Calculated properties

| compound | space group | system | theory | remark | result | experiment |
|---|---|---|---|---|---|---|
| Cu2MgSn3S8 | R-3m | holes | r2SCAN+SOC | The undoped crystal's own electrons and holes change the coefficient by 10 μV/K or more up to 10¹⁸ per cm³ at 600 K and up to 10¹⁹ at 900 K, and the second set's often at heavier doping and lower temperature too. Those values, of which some even have their sign reversed, hang on the gap, and on giving electrons and holes the same relaxation time. r2SCAN usually makes a gap too narrow. HSE06 gives these bands a gap of 1.40 eV | Seebeck coefficient at 300 K (doping 1e+18 per cm³) 716 μV/K; Seebeck coefficient at 300 K (doping 1e+19 per cm³) 518 μV/K; Seebeck coefficient at 300 K (doping 1e+20 per cm³) 321 μV/K; Seebeck coefficient at 300 K (doping 1e+21 per cm³) 131 μV/K | - |
| orthorhombic Ti3B4 | Immm | boron-site bromine (3-fold site), 25% Br substitution | r²SCAN | - | density of states within about 0.4 eV of the Fermi level 0.348 states/eV per atom | - |
| orthorhombic Rb2GeAs2 | Ibam | - | PET-MAD-S 1.6 (machine-learned potential) | - | volume 33.8 Å³ per atom | - |
| cubic Bi12SnO20 | I23 | tin antisite on the bismuth site | r2SCAN with HSE06 band edges | - | zero phonon line (hole capture at charge -1) 1.83 eV; relaxation energy (hole capture at charge -1) 0.93 eV; mean phonon energy (hole capture at charge -1) 39 meV; lower bound on the Huang Rhys factor (hole capture at charge -1) 23.9; classical barrier to nonradiative capture (hole capture at charge -1) 0.22 eV; emission peak if radiative (hole capture at charge -1) 0.90 eV | - |
| Li2Lu2Pd2SiGe | P3m1 | 3 + 3 superlattice | GGA-PBEsol | - | bulk modulus 107 GPa | - |
| BaYON | Pca21 | - | r²SCAN | - | quadrupole coupling size (N) 0.570 MHz; highest NQR line (N) 0.563 MHz | - |
| rhombohedral ordered HgS0.4Se0.6 | R3m | - | M08-HX | - | calculated band gap 2.18 eV | - |
| tetragonal CoNb6 | I4/mmm | - | SevenNet-l3i5 (machine-learned potential) | - | formation energy -0.03 eV per atom | - |
| monoclinic PbBr3 | C2/m | - | r2SCAN+rVV10 shifted to the HSE06 gap | - | calculated onset above band gap 0.09 eV; onset of direct absorption at 10 per μm 2.73 eV; direct absorption at 589 nm 0.00 per μm; efficiency of an ideal solar cell 0.5 μm thick by direct absorption 8.9 % | - |
| melt-quenched amorphous germanium-antimony-tellurium (13 at.% Ge, 32 at.% Sb and 55 at.% Te) | - | - | r2SCAN+rVV10 | a learned potential made the glass | density 5.77 g/cm³ | - |
| aluminum(100) (Fm-3m) on potassium tetrafluoroaluminate (001) (P4/mbm) | - | - | r2SCAN+rVV10 | - | shortest distance across 3.53 Å; interface dipole 0.304 eV | - |
| cubic EuPuF6 | Fm-3m | - | r²SCAN | - | calculated band gap 0.00 eV | - |
| monoclinic CsRbMn2Br6 | C2/c | - | r2SCAN+U+rVV10 | - | formation energy -1.51 eV per atom | - |
| CuBe4AlO6 | P63/mmc | (10-10) surface | r2SCAN+U | - | surface energy 1.43 J/m² | - |
| GaAl2As3 | Cc | at 600 K | r²SCAN | - | frequency below which heat is carried in 100 nm grains (50%) 75 cm-1; frequency below which heat is carried in 100 nm grains (90%) 157 cm-1 | - |
| orthorhombic Mg3Ir2P2 | Cmcm | - | phonons alone in PBEsol, at 300 K, with spin-orbit coupling | - | phonon-limited resistivity at 300 K, with spin-orbit coupling 107.02 μΩ cm; mean free path of electrons at 300 K, with spin-orbit coupling 4.7 nm | - |
| Sr8Mg2Zn | C2/m | - | r²SCAN | - | density 2.80 g/cm³ | - |
| orthorhombic YbPt | Pnma | - | r²SCAN | - | sizes of spin moments (with spin-orbit coupling, Yb) 0.28 μB | - |
| orthorhombic LaRu2P2 | Fmmm | - | PET-OMat-S (machine-learned potential) | - | volume 17.8 Å³ per atom | - |
| orthorhombic Cu11P3 | Amm2 | - | r²SCAN | - | formation energy 0.01 eV per atom | - |
| monoclinic Ni(SCN)2 | C2/m | absolute temperature 300 K | r2SCAN+rVV10 | - | frequency below which heat is carried in 100 nm grains (50%) 79 cm-1 | - |
| monoclinic C4H9Br3FMnN | P21 | - | r2SCAN+rVV10 shifted to the HSE06 gap | - | refractive index at 589 nm (at 35° from c) 1.72; refractive index at 589 nm (at 14° from a) 1.74; refractive index at 589 nm (along b) 1.77 | - |
| rhombohedral SnSb2Te4 | R-3m | - | r2SCAN+rVV10 | - | volume 32.5 Å³ per atom | volume 31.94 Å³/atom (diffraction) |
| orthorhombic Ag2Zr(SeO3)2F2 | Cmce | fluorine vacancy defect, 8f (0, 0.15, 0.39), at equilibrium with the competing phases the host would decompose into | r2SCAN with HSE06 band edges | - | formation energy with Fermi level at valence band top (charge +1) -0.55 eV; formation energy with Fermi level at valence band top (charge 0) 2.33 eV; formation energy with Fermi level at valence band top (charge -1) 4.41 eV | - |
| orthorhombic Ca2CuSb2 | Cmc21 | - | r2SCAN+rVV10 | - | mean Bader basin volume (Ca) 14.9 Å³; mean Bader basin volume (Cu) 17.8 Å³; mean Bader basin volume (Sb) 42.7 Å³ | - |
| orthorhombic Ba2Sc2O5 | Pbam | - | DD-r2SCANH with spin-orbit coupling | - | calculated band gap 5.06 eV | - |
| tetragonal B7NAs6 | I-4m2 | - | GFN1-xTB (tight binding) | - | volume 12.0 Å³ per atom | - |
| triclinic AsTe | P-1 | - | r2SCAN+rVV10 | - | mean Bader charge (As) 0.06 e; mean Bader charge (Te) -0.06 e | - |
| tetragonal NaGaBr2 | P4/mmm | - | r2SCAN+rVV10 | - | electron mass (in the ab plane) 0.22 m_e; electron mass (along c) 0.89 m_e | - |
| monoclinic CaAlO2 | P21/c | - | r²SCAN | - | density 2.65 g/cm³; energy above competing phases 113 meV/atom; cohesive energy 5.75 eV/atom | - |
| rhombohedral Nd2PtAl3 | R-3m | - | r²SCAN | - | volume 20.4 Å³ per atom | - |
| orthorhombic Mg2OSe | Pmmn | magnesium-site thulium, crystallographic site 2a located at 0.25, 0.25, 0.17 | r2SCAN with HSE06 band edges | further charges may be stable | zero phonon line (hole capture at charge 0) 2.95 eV; relaxation energy (hole capture at charge 0) 0.47 eV; mean phonon energy (hole capture at charge 0) 36 meV; lower bound on the Huang Rhys factor (hole capture at charge 0) 13.0; classical barrier to nonradiative capture (hole capture at charge 0) 3.31 eV; emission peak if radiative (hole capture at charge 0) 2.49 eV | - |